At the HSE03 level, TaWGe₂ (tantalum tungsten germanide) in Pm shows a lowest Γ-point phonon frequency excluding acoustic modes (imaginary reported as negative) of 43.80 cm^-1.

At the r²SCAN+rVV10 level, NaAgPtBr6 in P-31c shows a mean Bader charge on sodium atoms of 0.86 e, a mean Bader charge on silver atoms of 0.59 e, a mean Bader charge on platinum atoms of 0.66 e and a mean Bader charge on bromine atoms of -0.35 e.

At the r²SCAN+rVV10 level, Sc₃S₂ (scandium sulfide) in R3̄m shows a mass density of 3.41 g/cm³, a decomposition energy ΔE_d (compound minus competing phases) of 10 meV/atom, a cohesive energy of 5.48 eV/atom and a total density of states (TDOS) at E_F of 0.55 per eV per atom.

According to r²SCAN+rVV10, GaSe2 in P-1 (at 300 K) has a lattice component of thermal conductivity (κ_l) of 4.0 W/m·K, a lattice contribution to thermal conductivity in the isotopically pure limit of 4.1 W/m·K, a lattice thermal conductivity of a polycrystal with 100 nm grains of 3.0 W/m·K, a lattice thermal diffusivity of 2.6 mm²/s, a ρc_v of 1.53 MJ/(m³ K) and an anharmonic phonon linewidth as a percentage of phonon frequency (weighted by heat capacity) of 1.5.

In the lab, CrB2 (P6/mmm) shows an ordered moment of 0.5 μB (hexagonal C32 (AlB2-type), single crystal, for Cr, neutron scattering). At the HSEsol level, AlB2-type CrB₂ shows a Cr spin magnetic moment m_s of 2.27 μB.

According to r2SCAN, SrCaF4 in P4/mmm has a CBM effective mass of 0.60 m_0.

According to r2SCAN, the W-Ru compound W₁₁Ru in Immm has an average volume per atom of 15.8 Å³/atom.

At the r2SCAN level, the La-Co-Ag compound La₄CoAg₃ in P4/mmm shows an EFG V_zz (Co) of -0.25 ×10²¹ V/m², an asymmetry parameter of the electric field gradient at Co of 0.00, a magnitude of e²qQ/h at the Co site of 2.55 MHz and a highest nuclear quadrupole resonance frequency of cobalt of 0.546 MHz.

At the r2SCAN level, Ba₅(BO₃)₃F in Pnma shows an electron occupation of the 5p subshell per barium atom of 5.9, an occupied Ba 5p band center relative to the valence band maximum of -10.71 eV, an electron occupation of the 2p subshell per boron atom of 1.1, an occupied B 2p band center relative to the valence band maximum of -3.76 eV, an electron occupation of the 2p subshell per oxygen atom of 5.2 and an occupied O 2p band center relative to the valence band maximum of -2.22 eV.

At the r2SCAN level, Rb₂NaCmF₆ in I4/m shows an energy separation between the spin-up and spin-down valence band maxima of 2.70 eV and an opposite-spin conduction band edge above the CBM of 0.02 eV.

According to r2SCAN, SrZn₂GaSi (strontium zinc gallium silicide) in Imm2 has an interband ε_2 averaged over 800–2500 nm of 17.

At the r²SCAN+rVV10 with HSE06 band edges level, a vacant P site (Va_P) in Ba₂P₂Se₆ in P2₁/c (in the growth limit that most favours this defect) shows a defect formation enthalpy with the Fermi energy at midgap of 1.48 eV.

At the r2SCAN level, AlPO₄ in Ima2 shows a d_NN(P–O) of 1.52 Å and a d_NN(Al–O) of 1.72 Å.

According to r2SCAN, MgCu4Au in F-43m has a mean Bader charge on magnesium atoms of 1.63 e, a mean Bader charge on copper atoms of -0.20 e and a mean Bader charge on gold atoms of -0.84 e.

At the r2SCAN level, a single B ↔ Rh site swap in CaRh₂B₂ (calcium rhodium boride) in Fddd (charge: 0) shows a close anti-site pair energy of 2.93 eV.

At the RPA@r²SCAN level, LiHfIrSi (lithium hafnium iridium silicide) in F4̄3m shows an E_form of -0.79 eV/atom.

At the r²SCAN+rVV10 level, K₂Li₂NpTe₄ (potassium lithium neptunium telluride) in C2/m shows an average volume per atom of 31.6 Å³/atom.

At the r²SCAN+rVV10 level, a neutral vacant Th site (Va_Th) in Th₈Tc₃Te₄S in R3̄m (Wyckoff site 18h, x = 0.16, y = 0.84, z = 0.1, thorium-rich growth) shows a formation energy before relaxation of 3.45 eV and a ΔM_net of 0.0 μB.

At the r²SCAN+rVV10 level, GdFe(CN)₆·4H₂O in Cmcm shows an electron occupation of the 2p subshell per carbon atom of 2.5, an occupied C 2p band center relative to the valence band maximum of -3.47 eV, an electron occupation of the 2p subshell per oxygen atom of 5.0, an occupied O 2p band center relative to the valence band maximum of -4.36 eV, an electron occupation of the 2p subshell per nitrogen atom of 3.6 and an occupied N 2p band center relative to the valence band maximum of -3.06 eV.

At the r²SCAN+rVV10 level, C10H9F2N3O in P-1 shows a ΔE_hull of 288 meV/atom, a cohesive energy of 4.97 eV/atom and a mass density of 1.59 g/cm³.

At the r²SCAN + spin-orbit coupling level, Sn₂WO₅ (tin tungsten oxide) in P2₁/c shows a r2SCAN+SOC band gap of 2.20 eV.

According to r2SCAN, CsGeH3 in Pnma has an E_form of -0.21 eV/atom.

When SnS (orthorhombic, Pnma) is measured, the smallest direct gap is 1.3 eV. At the HSE06 level, SnS (tin sulfide) in Cmc2₁ shows a computed lowest direct bandgap of 1.288 eV.

At the r2SCAN level, the Ba-Pd-In compound BaPdIn₆ in P4/mmm shows an electron-phonon resistivity at 300 K of 17.0 μΩ·cm.

At the r2SCAN level, the Mo-Rh-Zn compound MoRh₄Zn₃ in P4/mmm shows a bulk resistivity times mean free path along the axis where the product is largest of 24.5 ×10⁻¹⁶ Ω m².

At the HSE06 level, Ba₂Pt₂Pd₂P₃ (barium platinum palladium phosphide) in I4̄m2 (using the Ca₂Pt₂Pd₂P₃ cell parameters) shows a computed band-gap energy of 0.00 eV.

At the r²SCAN+rVV10 level, Cd2SnSiAs4 in I-4 shows a vibrational Helmholtz free energy at 50 K of 30 meV/atom, a vibrational Helmholtz free energy at 100 K of 25 meV/atom, a vibrational Helmholtz free energy at 200 K of 3 meV/atom, a vibrational Helmholtz free energy at 298 K of -29 meV/atom, a vibrational Helmholtz free energy at 600 K of -172 meV/atom and a vibrational Helmholtz free energy at 1000 K of -420 meV/atom.

According to r2SCAN, the Ho-Pd-Ga compound HoPdGa in Pnma has a real relative permittivity (n² − k²) at 633 nm of -6.7 and an imaginary relative permittivity (2nk) at 633 nm of 14.

According to r2SCAN, Sc4GaTe in Pnma has a Sc 3d partial density of states at the Fermi level per eV per Sc atom of 0.77, a Ga 4s partial density of states at the Fermi level per eV per Ga atom of 0.012, a Ga 4p partial density of states at the Fermi level per eV per Ga atom of 0.19, a Te 5s partial density of states at the Fermi level per eV per Te atom of 0.006 and a Te 5p partial density of states at the Fermi level per eV per Te atom of 0.044.

At the r2SCAN level, the Co-Rh-Ga compound CoRhGa₂ in Fm3̄m shows a 400–700 nm absorption cross section per volume of a sphere in water in the small-particle limit of 19 μm²/μm³ and a 700–1350 nm absorption cross section per volume of a sphere in water in the small-particle limit of 5.5 μm²/μm³.

In the lab, CsCdBr3 (P63/mmc) shows a formation enthalpy of -743 kJ/mol (powder, 298.1 K, solution calorimetry). According to r²SCAN+rVV10, CsCdBr3 in P63/mmc has an E_form of -1.50 eV/atom.

At the r²SCAN+rVV10 with HSE06 band edges level, the rubidium chloride (100) [Fm3̄m]/magnesium cyanamide (011̄2) [R3̄m] heterointerface shows a hole barrier from RbCl into MgCN₂ of -1.76 eV and an electron barrier from MgCN₂ into RbCl of -0.490 eV.